Values from experiment

composition, source, unit cell volume [Å³]
"CoTe (P63/mmc, 4 atoms per cell, powder, X-ray diffraction)", measured, 70.5
"NiFe2O4 (spinel, Fd-3m, Z = 8, ceramic, quenched from 1570 K, X-ray powder diffraction)", measured, 575.9
"C2H3O (P-1, 24 atoms per cell, 298 K, diffraction)", measured, 204.9
"PbS (Fm-3m, 8 atoms per cell, single crystal, 300 K)", measured, 208.5
"KBr (NaCl type, Fm-3m, Z = 4, 298 K)", measured, 287.6
"La3LuSe6 (Pnnm, 40 atoms per cell, 193 K, diffraction)", measured, 1067
"As (R-3m, hexagonal axes, 6 atoms per cell)", measured, 128.4
"TlGaSe2 (TlSe type, high-pressure form II, I4/mcm, 16 atoms per cell, X-ray diffraction)", measured, 416.1